Computed values

## C1 Ge1 La2 O7 in P-1, at 600 K
r²SCAN results
100 × F_cubic/F_harmonic at classical thermal displacements: 19
percent 4-phonon contribution to τ⁻¹ of heat-carrying phonons: 23
wave-like tunneling share of κL in percent: 38

## Ca2 Mn1 Nb1 O6 in P2_1/c
HSE06 results
calculated smallest direct gap: 2.34 eV

## Sc4CuGaAl2 in R-3m
r²SCAN results
interband imaginary permittivity ε″ at 0.5 eV: 12
interband imaginary permittivity ε″ at 0.75 eV: 8.8
interband imaginary permittivity ε″ at 1 eV: 14
interband imaginary permittivity ε″ at 1.25 eV: 23
interband imaginary permittivity ε″ at 1.5 eV: 29
interband imaginary permittivity ε″ at 2 eV: 23

## Ir2 Nb2 Sr1 in I4/mmm
GGA-PBEsol results
density of states within about 0.2 eV of the Fermi energy: 0.492 states/eV per atom
VRH shear modulus G: 57.49 GPa
Young's modulus E in the Hill approximation: 152.6 GPa
elastic stiffness coefficient c11: 243.3 GPa
elastic stiffness coefficient c12: 119.8 GPa
elastic stiffness coefficient c13: 104.0 GPa

## As1 Cd1 P1 Sn1 in R3m
r²SCAN+rVV10 results
Cd 4d electron count per atom (filled states): 10
Cd 4d-band center vs. EF (occupied states): -8.61 eV
Sn 5s electron count per atom (filled states): 1.3
Sn 5s-band center vs. EF (occupied states): -8.41 eV
Sn 5p electron count per atom (filled states): 2.2
As 4s electron count per atom (filled states): 1.7

## lanthanum sesquisulfide in P-3m1
PET-MAD-S 1.6 (machine-learned potential) results
mean atomic volume: 27.0 A^3/atom
experiment: La2S3 (Pnma): volume = 25.78 Å³/atom (diffraction)

## Cs2CaMgP2 in P-4m2
r²SCAN+rVV10 results
in-plane (ab) electron effective mass: 0.34 m_e
electron m* (∥ c): 1.0 m_e

## TlDy2CuS4 in Cmcm
r²SCAN results
closest Cu–S contact distance: 2.32 Å
closest Dy–S contact distance: 2.70 Å
closest Tl–S contact distance: 3.13 Å

## C8H7BrO2 in P2_1
r²SCAN+rVV10 results
Br 4p electron count per atom (filled states): 5.0
centroid of the occupied Br 4p PDOS (E_VBM = 0): -2.14 eV

## InSe(0001) [P-6m2]/cubic SrZrO3(100)
r²SCAN+rVV10 results
interface separation energy: 0.38 J/m^2
minimum interfacial distance: 3.03 Å
dipole-induced potential shift at the interface: -0.01 eV

## Ca2Au in C2/m
r²SCAN results
intensity reflection coefficient at 450 nm: 60 %
intensity reflection coefficient at 550 nm: 70 %
intensity reflection coefficient at 633 nm: 73 %
intensity reflection coefficient at 650 nm: 73 %

## a-Al0.9Be0.1O0.88N0.38 on a GaN substrate
r²SCAN with hybrid band edges results
remark: a learned potential made the glass
VBO (barrier for holes): 0.438 eV

## Pt3 Pu2 Si4 Tc1 in P-4m2
r²SCAN results
closest Pt–Si contact distance: 2.42 Å
closest Tc–Si contact distance: 2.45 Å
closest Pu–Si contact distance: 3.21 Å

## CdSiAsP in I-42d, random alloy
HSE06 results
calculated band-gap energy (incl. SOC): 1.81 eV

## melt-quenched amorphous W0.25O0.75, Co(W), mean over sites
HSE06 results
remark: this method failed its lab check; a learned potential made the glass; often metastable
(−1/−2) charge transition level above the VBM: 2.20 eV
(−1/−2) charge transition level below the CBM: 1.57 eV

## sodalite-type Sr4Al6WO16 in I-43m
r²SCAN results
mean atomic volume: 16.0 A^3/atom
experiment: volume = 15.48 Å³/atom (diffraction)

## KO in Cmce, -1.5% uniaxial strain along [100]
HSE06 results
unit-cell edge length a: 6.644 Å
cell parameter along the b axis: 7.024 Å
c: 6.544 Å
ρ_calc: 2.397 g/cm^3
mean nearest-neighbor separation: 2.085 Å
smallest first-neighbour distance of oxygen: 1.491 Å
experiment: KO (Cmce): a = 6.736, b = 7.001, c = 6.479 Å (diffraction, on the paper's own axes); unstrained KO (Cmce): density = 2.4 g/cm³

## Cmcm TiSi2(010) on Fd-3m MgAl2O4(100)
r²SCAN+rVV10 with HSE06 band edges results
remark: this method failed a lab check: a barrier's change between two metals on one substrate
n-type SBH: 2.53 eV
p-type SBH: 4.74 eV

## Nd1 P1 S4 in I4_1/acd
r²SCAN results
hole effective mass in the ab plane: 2.7 m_e
c-axis hole mass mh,c: 1.5 m_e

## Cd1 Hg3 S2 Te2 in R3m, +1% uniaxial strain along [1-100]
GGA-PBEsol results
total energy per atom referenced to zero strain: 0.231 meV per atom
stress along the uniaxial loading direction (positive for tension): 0.331 GPa

## melt-quenched amorphous As30Se20Si24Te26
r²SCAN+rVV10 results
remark: a learned potential made the glass; its conductivities tend to be high
minimum thermal conductivity at 300 K (Cahill-Pohl model): 0.28 W m-1 K-1
Cahill-Pohl minimum thermal conductivity at high temperature: 0.29 W m-1 K-1
longitudinal sound velocity: 2.44 km/s
transverse sound velocity vt: 1.33 km/s

## In1 Sc2 in P6_3/mmc
r²SCAN results
vibrational free energy at 50 K: 27 meV per atom
vibrational free energy at 100 K: 22 meV per atom
vibrational free energy at 200 K: 1 meV per atom
vibrational free energy at 298 K: -32 meV per atom
vibrational free energy at 600 K: -175 meV per atom
vibrational free energy at 1000 K: -425 meV per atom

## Ag(111)–HfSiO4(100) (zircon type) interface
r²SCAN+rVV10 with HSE06 band edges results
n-type SBH: 2.48 eV

## Co5 Sc4 Ta1 in P4/mmm
r²SCAN results
average volume of scandium atoms by Bader partitioning: 10.8 Å3
average volume of tantalum atoms by Bader partitioning: 14.9 Å3
average volume of cobalt atoms by Bader partitioning: 19.1 Å3

## cubic Laves phase ZrMo2
r²SCAN results
average Zr Bader charge: 1.43 e
average Mo Bader charge: -0.71 e

## YAgTe2O8 in I-4, at 300 K
r²SCAN results
grain-interior phonon thermal conductivity parallel to a at 100 nm grain size: 2.0 W m-1 K-1
intragrain lattice thermal conductivity along b for a grain size of 100 nm: 2.0 W m-1 K-1
c-axis lattice thermal conductivity of a single 100 nm grain: 1.4 W m-1 K-1

## B1 Rh6 Zr2 in Fm-3m
r²SCAN results
volume-specific absorption cross-section σ_abs/V of a small sphere in H₂O (400–700 nm): 7.6 μm²/μm³
volume-specific absorption cross-section σ_abs/V of a small sphere in H₂O (700–1350 nm): 5.4 μm²/μm³

## Bi2AsS2 in C2/m
r²SCAN+D4 results
energy cost of exfoliation per unit area (ΔE_exf): 35.5 meV/Å²

## bismuth-IV
r²SCAN+rVV10 results
average Bi Bader charge: 0.00 e

## Cu1 Ga1 Mn1 S3 in Cm
r²SCAN results
shear modulus: 28 GPa
Young's modulus (Y): 75 GPa

## Ag1 Cu1 Pd1 S4 in Imma, at 1.5 GPa
PBEsol+DMFT results
largest long-lived d-shell local moment in the paramagnetic state: 0.039 Bohr magnetons
largest instantaneous d-electron local moment: 0.993 Bohr magnetons
mass enhancement factor: 1.020

## Np1 O6 Rb1 Ta1 in Imma
r²SCAN+U results
magnetic moment per atom: 0.00 μ_B/atom